{"compound": "potassium isocyanate", "space_group": "No. 46", "system": "gap: HSE06, wavelength: 589, thickness: 500", "method": "r²SCAN", "calculated Kane energy parameter of the lowest vertical band-to-band transition [eV]": 0.04}
{"compound": "lithium metavanadate", "space_group": "No. 167", "method": "r²SCAN", "mass density [g cm⁻³]": 3.87, "energy of cohesion [eV atom⁻¹]": 5.35, "measured": "LiVO3 (C2/c): density = 3.005 g/cm³ (single crystal, Archimedes)"}
{"compound": "Ga₃Sr₄GeN₂", "space_group": "No. 6", "method": "r2SCAN+rVV10", "largest principal plasma frequency [eV]": 4.18, "ratio of the highest to the intermediate plasma energy ħω_p": 4.5}
{"compound": "zinc-blende ZnSe", "space_group": "F-43m", "system": "at 2 GPa", "method": "GGA-PBEsol", "polycrystalline shear modulus in the Voigt-Reuss-Hill approximation [GPa]": 28.61, "VRH Young's modulus [GPa]": 76.14, "elastic constant C11 [GPa]": 97.96, "elastic constant C12 [GPa]": 63.34, "elastic constant C44 [GPa]": 40.07, "measured": "ZnSe (F-43m) at ambient pressure: shear modulus = 29.1 GPa, Young's modulus = 67 GPa (polycrystal, standard CVD); ZnSe (cubic ZnS structure, F-43m) at ambient pressure: C12 = 48.8 GPa; ZnSe (cubic, F-43m) at ambient pressure: C11 = 81 GPa (293 K), C44 = 40.7 GPa (single crystal, 298 K)"}